Calculated properties

- CaI2 (space group P-3m1): hybrid DFT (HSE06) calculated lowest direct bandgap 5.20 eV
- hcp Cd (space group P63/mmc), +1.6% uniaxial strain along [0001], other dimensions held: PET-OMat-S (machine-learned potential) (remark: doubtful: it relaxed to a cell whose proportions differ from the given one's by over 8%; without LO-TO splitting) highest phonon wavenumber at q = 0 (without LO–TO splitting) 87 1/cm
- BaMg2SnBi (space group P4/nmm): r2SCAN+rVV10 density 5.65 g/cm^3, E_compound − E_competing phases 77 meV/atom, E_coh per atom 2.99 eV per atom, DOS at EF 0.10 per eV per atom
- Li2NiMn3O8 (space group R-3m): DFT (r2SCAN) atomic volume 10 Å^3/atom
- (100) Pb4SnS5 surface (space group I4/mmm), 6.3 Å slab: DFT (PBE) work function 3.9 eV
- strontium hexaborate (SrB6O10) (space group P1): r2SCAN+rVV10 magnetization M 0.0 μB/atom
- SrMg2As2 (space group P-3m1): DFT (PBEsol) density 3.860 g/cm^3, mean NN distance 2.770 angstrom, cell parameter a 4.400 angstrom, c-axis lattice parameter 7.340 angstrom, average of the 4 shortest interatomic distances from the Mg site 2.681 angstrom
- Cs2CaGeCl6 (space group Fm-3m): r2SCAN+rVV10 density 3.26 g/cm^3, E_compound − E_competing phases 30 meV/atom, E_coh per atom 3.69 eV per atom
- MgZn2-type TiZn2, ε_biax = +3% in the (0001) plane: BLYP (remark: doubtful) density of states within about 0.4 eV of the Fermi energy 1.149 states/eV per atom
- BaSr2GaS4Cl (space group I4/mcm): hybrid DFT (HSE06) calculated electronic band gap 4.1 eV
- NiRuCu2 (space group I4/mmm), in the NiAgCu2 lattice: DFT (PBEsol) density of states within about 0.2 eV of the Fermi energy 1.146 states/eV per atom, mean Fermi velocity ⟨vF⟩ 1.925 10⁵ m/s, spin polarisation in the vicinity of the Fermi level -44.46 %, largest on-site spin moment 0.997 Bohr magnetons, directionally averaged bare plasma frequency 3.408 eV, ωp (basal plane) 3.553 eV
- K2Fe2Cr3O9 (space group P-3m1), element: K: the filling of voids (a learned potential's choice of filling) moles of K atoms taken up per mole of host formula units 1
- graphite (carbon) (space group P63/mmc), ε_biax = -1% in the (0001) plane: GFN1-xTB (tight binding) atomic volume 8 Å^3/atom [lab value: unstrained C (P63/mmc): volume 8.82 Å³/atom (diffraction)]
- caesium periodate (CsIO4) (space group I41/a): DFT (r2SCAN) atomic volume 22 Å^3/atom [lab value: CsIO4 (Pnma): volume 21.20 Å³/atom (diffraction)]
- KMn2PS (space group I4mm), transition: Néel: r2SCAN+rVV10 fit to orders, mean field mean-field Néel temperature T_N from energy mapping 1743 K
- La4Ac2O6Te3 (space group Immm): DFT (r2SCAN) atomic volume 23 Å^3/atom
- antimony sulfochloride (SbSCl) (space group Pnma): hybrid DFT (HSE06) calculated lowest direct bandgap 2.52 eV
- Ba2CaN2 (space group I4/mmm): PET-OMat-S (machine-learned potential) polycrystalline shear modulus in the Voigt-Reuss-Hill approximation 18.46 GPa, Young's modulus (Voigt–Reuss–Hill average) 47.89 GPa, elastic stiffness coefficient c11 63.62 GPa, elastic stiffness coefficient c12 11.07 GPa, elastic stiffness coefficient c13 36.23 GPa, elastic stiffness coefficient c33 78.57 GPa
- (110) MgTaN2 surface (space group P4/mmm), 8.7 Å slab: DFT (r2SCAN) surface formation energy 1.3 J/m2
- Sm3(BO3)S3 (space group P-1): Boltzmann equation in r2SCAN off-diagonal share of the lattice thermal conductivity at 300 K from r2SCAN Boltzmann transport 8 %, κl,avg (300 K, phonon BTE, r2SCAN) 3.22 W/m-K, r2SCAN anisotropy ratio (max/min) of the lattice thermal conductivity κL at 300 K 1.4, r2SCAN phonon thermal conductivity κph in the direction of poorest heat conduction at 300 K 2.66 W/m-K, mean phonon Γ/ω (r2SCAN, 300 K) 2.1 %
- Ga3B5P6O24(PO4)2 (space group P-4): DFT (r2SCAN) atomic volume 12 Å^3/atom
- Fe3TiO6 (space group P1), transition: Curie: r2SCAN+U fit to orders, Monte Carlo TC from Jij fitted to energies of spin configurations 237 K
- Nb3MoN4 (space group P-6m2): SevenNet-0 (machine-learned potential) lowest Γ-point phonon frequency excluding acoustic modes (imaginary reported as negative) 63.80 1/cm
- InGa2B3As2P4 (space group P1): DFT (PBEsol) atomic volume 17 Å^3/atom